{"compound": "Nb12WO33", "space_group": "C2", "method": "r2SCAN shifted to the HSE06 gap", "energy at which direct absorption first reaches 1 per micrometre [eV]": 4.12, "theoretical excess of the optical onset over the energy gap [eV]": 0.68, "energy at which direct absorption first reaches 10 per micrometre [eV]": 4.50, "coefficient of direct absorption for 589 nm light [per μm]": 0.00, "ideal PCE at 0.5 μm absorber thickness (direct transitions only) [%]": 0.1}
{"compound": "AgC4N3", "space_group": "Ima2", "method": "r2SCAN+rVV10", "elastic tensor component C11 [GPa]": 56.5, "elastic tensor component C12 [GPa]": 22.1, "elastic tensor component C13 [GPa]": 50.7, "elastic tensor component C22 [GPa]": 21.4, "elastic tensor component C23 [GPa]": 23.6, "elastic tensor component C33 [GPa]": 64.9}
{"compound": "ZrHfSbP(10-10) slab", "space_group": "P63mc", "system": "terminated by Sb (out of HfZrSb), with HfZr (out of HfZrSb) and 2 P beneath", "method": "DFT-r2SCAN", "azimuthally averaged tensile surface stress [N/m]": 0.4}
{"compound": "Na2H6PtO6", "space_group": "P-3", "method": "vdW-DF-cx", "volume per atom [Å^3/atom]": 8.8, "observed": "volume = 9.33 Å³/atom (diffraction)"}
{"compound": "MnLiNaO3", "space_group": "C2/m", "method": "DFT-HSE06", "maximum absolute site-projected moment within Mn spheres [μ_B]": 2.67}
{"compound": "Nb3Ti3Sb2", "space_group": "R32", "method": "DFT-r2SCAN", "electronic DOS at the Fermi energy [per eV per atom]": 1.17}
{"compound": "Ca2FeRhO6", "space_group": "P21/c", "method": "r2SCAN+U", "total magnetic moment per atom [μB/atom]": 0.00}
{"compound": "La3IrIn", "space_group": "Cm", "method": "DFT-r2SCAN", "density of states at the Fermi energy including spin-orbit interaction [per eV per atom]": 0.74}
{"compound": "Na2SbBr5", "space_group": "C2", "method": "r2SCAN+rVV10", "avg. Bader charge (Na) [e]": 0.87, "avg. Bader charge (Sb) [e]": 1.43, "avg. Bader charge (Br) [e]": -0.63}
{"compound": "In2Pt3NiLa2", "space_group": "P3m1", "method": "DFT-r2SCAN", "nickel electric field gradient (Vzz) [×10²¹ V/m²]": 2.09, "Ni quadrupolar asymmetry parameter ηQ": 0.00, "size of the Ni NMR quadrupolar coupling CQ [MHz]": 8.17, "frequency of the uppermost Ni NQR line [MHz]": 4.09}
{"compound": "C8H6Br4", "space_group": "P-1", "method": "r2SCAN+rVV10", "K0 [GPa]": 12}
{"compound": "BiLi2RbBr6", "space_group": "R-3", "method": "DFT-PBEsol", "K0 [GPa]": 12}
{"compound": "AgRbH2", "space_group": "I-42d", "method": "DFT-HSE06", "theoretical minimum direct band gap [eV]": 3.72, "theoretical band gap in the presence of spin-orbit coupling [eV]": 3.35}
{"compound": "CH4CsN3", "space_group": "Pnma", "system": "n-type carriers", "method": "r2SCAN + spin-orbit coupling", "absolute Seebeck coefficient S(T = 600 K) at doping level N = 1e+18 cm⁻³ [μV/K]": -747, "absolute Seebeck coefficient S(T = 600 K) at doping level N = 1e+19 cm⁻³ [μV/K]": -548, "absolute Seebeck coefficient S(T = 600 K) at doping level N = 1e+20 cm⁻³ [μV/K]": -349, "absolute Seebeck coefficient S(T = 600 K) at doping level N = 1e+21 cm⁻³ [μV/K]": -146}
{"compound": "Rb2As2Se3S", "space_group": "P1", "method": "r2SCAN+rVV10", "E above hull [meV/atom]": 29, "atomization energy per atom [eV atom⁻¹]": 3.07, "theoretical density [g cm⁻³]": 3.81}
{"compound": "cotunnite (PbCl2)", "space_group": "Pnma", "system": "(110) surface, 5.4 Å film", "method": "DFT (LDA)", "valence band maximum below the vacuum level [eV]": 7.14}
{"compound": "CuLi2Br3", "space_group": "Imm2", "method": "DFT-r2SCAN", "m*_DOS (electrons) [mₑ]": 0.36, "Nc at 300 K [cm⁻³]": 5.4e+18, "E_CB2 − E_CB1 [eV]": 2.21, "effective mass of a hole (m*h) [mₑ]": 3.0, "hole DOS mass mdh [mₑ]": 8.4, "valence-band effective DOS at 300 K [cm⁻³]": 6.1e+20}
{"compound": "Ag3Pt2Sc3", "space_group": "P-62m", "method": "DFT-r2SCAN", "modulus of rigidity [GPa]": 37.1, "E [GPa]": 99.6, "transverse contraction ratio": 0.34, "theoretical density [g cm⁻³]": 9.34, "hydrostatic bulk modulus [GPa]": 104, "Ranganathan–Ostoja-Starzewski anisotropy index": 0.26}
{"compound": "α-LiBNH5", "system": "n-type carriers", "method": "HSE06 + spin-orbit coupling", "absolute Seebeck coefficient S(T = 300 K) at doping level N = 1e+18 cm⁻³ [μV/K]": -425, "absolute Seebeck coefficient S(T = 300 K) at doping level N = 1e+19 cm⁻³ [μV/K]": -232, "absolute Seebeck coefficient S(T = 300 K) at doping level N = 1e+20 cm⁻³ [μV/K]": -81}
{"compound": "Rh4RaO8", "space_group": "R-3m", "method": "DFT-r2SCAN", "density of states at the Fermi energy including spin-orbit interaction [per eV per atom]": 0.50}
{"compound": "Fe5LaP3", "space_group": "Cmcm", "method": "DFT-r2SCAN", "lanthanum electric field gradient (Vzz) [×10²¹ V/m²]": -2.68, "La quadrupolar asymmetry parameter ηQ": 0.15, "size of the La NMR quadrupolar coupling CQ [MHz]": 13.4, "frequency of the uppermost La NQR line [MHz]": 2.86}
{"compound": "Ti8CO4", "space_group": "P-4m2", "method": "DFT-r2SCAN", "volume per atom [Å^3/atom]": 11.5}
{"compound": "Sn2HfO6", "space_group": "Pbcn", "method": "r2SCAN+rVV10", "total magnetic moment per atom [μB/atom]": 0.00}
{"compound": "SrLi2Se2", "space_group": "P-3m1", "method": "DFT-r2SCAN", "cell length a [Å]": 4.330, "c-axis lattice parameter [Å]": 7.148, "theoretical density [g cm⁻³]": 3.712, "average nearest-neighbor distance [Å]": 2.686, "mean bond length at the Li site for 4-fold coordination [Å]": 2.628}